First-principles data

Task: estimate the r²SCAN result for BaMg9In3 in C2/m.
Answer: computed band gap 0.0 eV

Task: estimate the TM result for cubic yttrium lead carbide Y3PbC in Pm-3m (-0.8% biaxial strain in the (110) plane).
Answer: density of states within about 0.2 eV of the Fermi level 0.459 states/eV per atom, energy relative to the unstrained cell 1.872 meV/atom and mean in-plane stress, positive in tension -1.565 GPa

Task: estimate the r²SCAN result for Ta7C in C2/m.
Answer: density 16.01 g/cm³, energy above competing phases 75 meV/atom and states at Fermi level 0.83 per eV per atom

Task: estimate the r2SCAN+rVV10 shifted to the HSE06 gap result for orthorhombic Cs-Na-Bi compound CsNa2Bi in Pmmn.
Answer: refractive index at 589 nm (along a) 3.74, refractive index at 589 nm (along b) 3.35 and refractive index at 589 nm (along c) 3.55

Q: What does r²SCAN give for KLiSO4 in P63?
A: The elastic constant (C11) is 59.7 GPa, the elastic constant (C12) is 28.9 GPa, the elastic constant (C13) is 24.4 GPa, the elastic constant (C33) is 85.2 GPa and the elastic constant (C44) is 22.9 GPa.
Experimentally, KLiSO4 (P63) has a C11 of 57.24 GPa (ultrasonic pulse echo overlap), a C12 of 28.66 GPa (ultrasonic pulse echo overlap), a C13 of 22.4 GPa (at room temperature, by ultrasonic measurement, on a single crystal), a C33 of 67.45 GPa (ultrasonic pulse echo overlap) and a C44 of 21.5 GPa (at room temperature, by ultrasonic measurement, on a single crystal).

Q: What does r²SCAN give for the (116) surface of tetragonal Cd1 Ge1 N2 in I-42d?
A: The surface energy is 1.8 J/m².

Q: What does r²SCAN give for KSr2PuO5 in Immm?
A: The nearest neighbours (Pu–O) is 2.12 Å, the nearest neighbours (Sr–O) is 2.41 Å and the nearest neighbours (K–O) is 3.13 Å.

Q: What does r²SCAN give for tetragonal Mg-Ga-Sn compound Mg2Ga9Sn in P4/mmm?
A: The field gradient Vzz (Mg) is -0.03 ×10²¹ V/m², the field gradient Vzz (Sn) is 5.87 ×10²¹ V/m² and the field gradient's asymmetry (Sn) is 0.00.

Q: What does r2SCAN+rVV10 give for monoclinic Se2 Sn1 Te3 Y6 in C2/m?
A: The bulk modulus is 69 GPa.

Q: What does HSE06 give for the (100) surface of orthorhombic Ag1 P1 Se1 in Pnma (18.4 Å film)?
A: The computed band gap is 0.0 eV.

Task: estimate the r2SCAN shifted to the HSE06 gap result for trigonal cesium mercury palladium fluoride Cs3Hg2PdF9 in P-3m1.
Answer: refractive index at 589 nm (across c) 1.81 and refractive index at 589 nm (along c) 1.77

Q: What does r²SCAN give for cubic vanadium cobalt silicide V6CoSi in Pm-3?
A: The permittivity at 633 nm (ε1) is -10 and the permittivity at 633 nm (ε2) is 34.

Q: What does HSE06 give for ZnAl2SiN4 in I-42m (on the lattice of ZnAl2GeN4)?
A: The lowest optical phonon at the zone centre (negative if imaginary) is 209.9 cm⁻¹.

Task: estimate the HSE06 result for Chevrel-phase YbMo6S8.
Answer: computed band gap 0.1 eV

Q: What does r2SCAN with spin–orbit coupling give for positive charge carriers (holes) in monoclinic copper scandium telluride CuScTe2 in C2/m (remark: The undoped crystal's own electrons and holes change the coefficient by 10 μV/K or more up to 10¹⁸ per cm³ at 300 K, up to 10¹⁹ at 600 K and up to 10²⁰ at 900 K, and the second set's often at heavier doping and lower temperature too. Those values hang on the gap, and on giving electrons and holes the same relaxation time. r2SCAN usually makes a gap too narrow. HSE06 gives these bands a gap of 0.48 eV)?
A: The highest power factor over relaxation time (with a coefficient of at least 100 microvolt per K, 300 K) is 4.2 ×10¹⁰ W/(m K² s) and the highest power factor over relaxation time (with a coefficient of at least 100 microvolt per K, 900 K) is 24 ×10¹⁰ W/(m K² s).

Q: What does r2SCAN+rVV10 give for triclinic cobalt gallium selenide CoGa2Se3 in P-1?
A: The largest atomic moment is 1.54 μB, the magnetisation is 0.00 T, the size of the spin polarisation at Fermi level is 0.00 % and the lead of parallel spins over the best other order is -38 meV per magnetic atom.

Q: What does PBEsol with spin–orbit coupling give for tetragonal Y-Ir-Al compound YIrAl5 in P4/mmm?
A: The resistivity rise at 300 K is 0.38 % per K, the resistivity at 77 K is 1.7 μΩ cm, the resistivity of 8nm wire along best of three axes at 300 K is 23 μΩ cm, the current weighted mean free path at 300 K is 14 nm, the Drude lifetime at 300 K is 18 fs and the electronic thermal conductivity by Wiedemann Franz at 300 K is 55 W/(m K).

Q: What does r²SCAN give for SrPtSi in P213?
A: The field gradient Vzz (Sr) is -1.35 ×10²¹ V/m², the field gradient's asymmetry (Sr) is 0.00, the quadrupole coupling size (Sr) is 9.92 MHz, the highest NQR line (Sr) is 1.65 MHz, the field gradient Vzz (Si) is 4.10 ×10²¹ V/m² and the field gradient's asymmetry (Si) is 0.00.

Task: estimate the r2SCAN+rVV10 result for glassy La0.56Al0.44OxNy (N/(N+O) = 0.3) (remark: a learned potential made the glass).
Answer: harmonic heat capacity (100 K) 0.179 J/(g K), harmonic heat capacity (150 K) 0.258 J/(g K), harmonic heat capacity (200 K) 0.319 J/(g K), harmonic heat capacity (250 K) 0.365 J/(g K), harmonic heat capacity (300 K) 0.399 J/(g K) and harmonic heat capacity (400 K) 0.442 J/(g K)

Task: estimate the r²SCAN result for hexagonal Ca-La-Cu compound CaLaCu2 in P6_3/mmc.
Answer: volume 23 Å³ per atom

Q: What does r²SCAN give for Au2Al3Si5 in P21/m?
A: The energy above competing phases is 65 meV/atom and the states at Fermi level is 0.17 per eV per atom.

Q: What does r²SCAN give for PrTl in Pm-3m?
A: The bulk modulus is 56 GPa.

Task: estimate the r²SCAN result for orthorhombic Sc-Mo-Fe compound ScMoFe in Imma.
Answer: elastic constant (C11) 266 GPa, elastic constant (C12) 89.7 GPa, elastic constant (C13) 105 GPa, elastic constant (C22) 171 GPa, elastic constant (C23) 91.6 GPa and elastic constant (C33) 179 GPa

Q: What does r²SCAN give for rhombohedral lanthanum rhodium oxide La3RhO6 in R-3?
A: The bulk over shear modulus is 2.79, the longitudinal sound speed is 5.31 km/s, the transverse sound speed is 2.62 km/s, the mean sound speed is 2.94 km/s, the Debye temperature is 351 K and the minimum lattice thermal conductivity is 0.94 W/(m K).

Q: What does HSE06 give for triclinic Ga3 N3 O1 Zn1 in P1?
A: The computed least direct gap is 1.52 eV and the computed band gap with spin-orbit coupling is 1.52 eV.

Task: estimate the r²SCAN result for monoclinic Cd1 I1 O2 Sb1 in P2_1/m.
Answer: electron density of states mass 0.57 m_e, effective density of conduction states at 300 K 1.1e+19 per cm³, distance to the next conduction band 0.72 eV, hole mass 0.85 m_e, hole density of states mass 1.5 m_e and effective density of valence states at 300 K 4.8e+19 per cm³

Task: estimate the r2SCAN+rVV10 result for orthorhombic Ba-Ag-Zn compound Ba6Ag2Zn in Fmmm.
Answer: states at the Fermi level per eV per atom of its element (Ba 5d) 1.06, states at the Fermi level per eV per atom of its element (Ag 4d) 0.043 and states at the Fermi level per eV per atom of its element (Zn 3d) 0.008

Task: estimate the HISS result for trigonal Li1 S1 Sc1 Te1 in P3m1 (on the lattice of LiLuSTe).
Answer: computed band gap 2.5 eV

Q: What does LDA give for monoclinic Ag2 Bi1 Ca4 S8 Sb1 in C2/m (remark: doubtful: it includes the strain energy of another functional's geometry)?
A: The formation energy is -1.2 eV per atom.

Task: estimate the DD-RSH-CAM result for La incorporated on the Y sublattice in rhombohedral C3 N6 Y2 in R-3c.
Answer: transition level above valence band (0/-2) 5.86 eV and transition level below conduction band (0/-2) 0.88 eV

Q: What does r²SCAN give for the (110) surface of tetragonal Sr-Pd-Al compound SrPd2Al9 in I4_1/amd (half a layer of SrAl termination above 2 Al)?
A: The tensile surface stress averaged over directions is 1.9 N/m.

Q: What does r2SCAN and r2SCAN+rVV10 give for HgCd2Te3 in Cmc21?
A: The static dielectric constant is 13.